DFT (r2SCAN) gives tetragonal Ba2Pt3CuGa4 in P-4m2, no. 115 a density of states at the Fermi energy of 0.51 per eV per atom. DFT (r2SCAN) predicts that trigonal Zr2Ni3CuAl2 in P3m1, no. 156 has a CIE L* of 75, a CIELAB a* of -2, a b* coordinate in CIELAB colour space of -3 and a C*_ab of 3. hybrid DFT (HSE06) gives orthorhombic V3Cu in Cmmm, no. 65 (at p = 20 GPa) a lowest zone-center optical phonon frequency (negative if imaginary) of 96.52 cm⁻¹. DFT (PBEsol) gives cubic RuNiPtGa in F-43m, no. 216 an E_f of -0.07 eV atom⁻¹. DFT (r2SCAN) gives rhombohedral BiCdO3 in R3, no. 146 an E_f of -1.15 eV atom⁻¹. r2SCAN+rVV10 gives tetragonal Ag2MnSnTe4 in I-42m, no. 121 an electron density-of-states effective mass of 0.13 m_0, an effective density of states for electrons at T = 300 K of 1.2e+18 cm⁻³, an energy of the next same-spin conduction band above the lowest conduction band of 1.02 eV, an effective mass of a hole (m*_h) of 0.73 m_0, a DOS effective mass m*_DOS (holes) of 1.5 m_0 and a valence-band effective DOS at 300 K of 4.5e+19 cm⁻³. r2SCAN+U predicts that tetragonal Ba2SrFe2O6 in I4/mmm, no. 139 has an elastic modulus c11 of 180 GPa, an elastic modulus c12 of 121 GPa, an elastic modulus c13 of 57.2 GPa, an elastic modulus c33 of 171 GPa, an elastic modulus c44 of 44.3 GPa and an elastic modulus c66 of 105 GPa. r2SCAN+D3(BJ) gives orthorhombic C6H3I3 in P212121, no. 19 (at p = 3 GPa) an average volume per atom of 15.7 Å³ per atom. In the lab, C6H3I3 (P212121) at ambient pressure shows a volume of 18.62 Å³/atom (161 K, diffraction). r2SCAN+rVV10 gives trigonal KSrPmCl6 in P-31c, no. 163 (remark: 4f levels left out) an energy above hull (E_hull) of 81 meV per atom and a mass per unit volume of 2.74 g/cm³. r2SCAN+rVV10 predicts that InNbO4 (010)/AlN (11-20) has a work of separation of 3.11 J/m², a minimum interfacial distance of 1.79 Å and an interface dipole potential step ΔV of 0.22 eV. hybrid DFT (HSE06) predicts that the tetragonal Y2Sb (101) surface in P4/nmm, no. 129 (t_film = 11.7 Å) has a calculated band-gap energy of 0.00 eV. r2SCAN+rVV10 predicts that triclinic Tm2(C2O4)3·6H2O in P-1, no. 2 has an elastic modulus c45 of 9.1 GPa, an elastic modulus c46 of -6.0 GPa and an elastic modulus c56 of -6.2 GPa. DFT (r2SCAN) gives ScAg2Zn2 in Cm an absorptive part of the interband relative permittivity at 0.5 eV of 16, an absorptive part of the interband relative permittivity at 0.75 eV of 19, an absorptive part of the interband relative permittivity at 1 eV of 33, an absorptive part of the interband relative permittivity at 1.25 eV of 41, an absorptive part of the interband relative permittivity at 1.5 eV of 31 and an absorptive part of the interband relative permittivity at 2 eV of 19. r2SCAN+rVV10 with HSE06 band edges gives a CdGeAs2 (110)/tetragonal BaTiO3 (110) junction a valence band offset ΔE_v (positive if lower in BaTiO3) of 3.31 eV and a conduction band offset ΔE_c (positive if lower in BaTiO3) of 0.47 eV. DFT (r2SCAN) gives orthorhombic FeNi4Pt in Cmmm, no. 65 a logarithmic derivative of the magnetic moment with respect to volume of 0.55 and an incompressibility K of 216 GPa. r2SCAN+U predicts that monoclinic VOF (vanadium(III) oxyfluoride) in P2/m, no. 10 has a decomposition energy ΔE_d (compound minus competing phases) of 54 meV per atom. DFT (r2SCAN) predicts that orthorhombic CaPtAg in Imma, no. 74 has a density of states at the Fermi energy of 0.31 per eV per atom. DFT (r2SCAN) gives monoclinic Sr3MoO6 in C2/m, no. 12 an average Bader volume of Sr of 16.9 Å^3, an average Bader volume of Mo of 8.4 Å^3 and an average Bader volume of O of 14.8 Å^3. r2SCAN+D4 gives orthorhombic Ca3MgO4 in Pmmm, no. 47 a calculated direct band gap of 4.590 eV. DFT (r2SCAN) gives tetragonal Zr4RuRh in P4/mmm, no. 123 an average volume per atom of 19.1 Å³ per atom. r2SCAN+rVV10 predicts that LiCmTe2 in R-3m has an electron density-of-states effective mass of 0.71 m_0, an effective density of states for electrons at T = 300 K of 1.5e+19 cm⁻³, an energy of the next same-spin conduction band above the lowest conduction band of 0.47 eV, an effective mass of a hole (m*_h) of 0.70 m_0, a DOS effective mass m*_DOS (holes) of 1.7 m_0 and a valence-band effective DOS at 300 K of 5.8e+19 cm⁻³. r2SCAN+rVV10 predicts that Cr (110)/RbTbSe2 (10-14) has a minimum interfacial distance of 2.57 Å and an interface dipole potential step ΔV of 1.91 eV. DD-RSH-CAM with spin-orbit coupling predicts that tetragonal Ag2CdSiS4 in I-42m, no. 121 has a calculated E_g^dir − E_g (DD-RSH-CAM) of 0.17 eV. r2SCAN+D3(BJ) gives alpha-magnesium metal (-3.6% strain along the [11-20] axis, no transverse cell relaxation) a DOS within ~0.2 eV of E_F of 0.346 states/eV per atom, an average Fermi velocity of 9.300 10⁵ m/s, a direction-averaged ω_p of 7.342 eV, a direction-averaged ρλ of 10.69 10⁻¹⁶ Ω m² and a σ_uniaxial (tensile > 0) of -3.186 GPa. DFT (r2SCAN) gives orthorhombic LaRu2B6 in Immm, no. 71 a number of electrons in occupied 2p states per B atom of 2.4 and a band center ε_2p − E_F of occupied B states of -5.06 eV. r2SCAN+rVV10 predicts that amorphous Hf49Zr29Al22 oxide (remark: a learned potential made the glass) has a vibrational specific heat (harmonic, T = 100 K) of 0.135 kJ/(kg K), a vibrational specific heat (harmonic, T = 150 K) of 0.211 kJ/(kg K), a vibrational specific heat (harmonic, T = 200 K) of 0.272 kJ/(kg K), a vibrational specific heat (harmonic, T = 250 K) of 0.318 kJ/(kg K), a vibrational specific heat (harmonic, T = 300 K) of 0.353 kJ/(kg K) and a vibrational specific heat (harmonic, T = 400 K) of 0.398 kJ/(kg K). r2SCAN+U gives YCrGeO5 in Pbam (at 600 K) a 50% quantile of the κ_L-weighted phonon frequency distribution of 75 cm⁻¹ and a 90% quantile of the κ_L-weighted phonon frequency distribution of 252 cm⁻¹. r2SCAN with HSE06 band edges predicts that substitutional N on the Ge site in orthorhombic CaMgGe in Pnma, no. 62 (growth conditions giving the lowest defect formation energy) (remark: further charges may be stable) has a formation energy (E_F = E_g/2) of 1.73 eV. HSEsol predicts that monoclinic LiHSe (lithium hydrogen selenide) in Cc, no. 9 has a calculated band-gap energy of 3.71 eV. hybrid DFT (HSE06) gives trigonal YGeTaO6 in P312, no. 149 a calculated band-gap energy of 5.05 eV. r2SCAN+D3(BJ)-ATM predicts that orthorhombic W2Mo2Ru10AgIr in Imm2, no. 44 has an average volume per atom of 14.1 Å³ per atom. r2SCAN+rVV10 predicts that rhombohedral MnPdTe6 in R-3, no. 148 has a number of electrons in occupied 3d states per Mn atom of 5.7, a band center ε_3d − E_F of occupied Mn states of -3.03 eV, a number of electrons in occupied 4d states per Pd atom of 9.2, a band center ε_4d − E_F of occupied Pd states of -3.80 eV, a number of electrons in occupied 5s states per Te atom of 1.9 and a band center ε_5s − E_F of occupied Te states of -11.50 eV.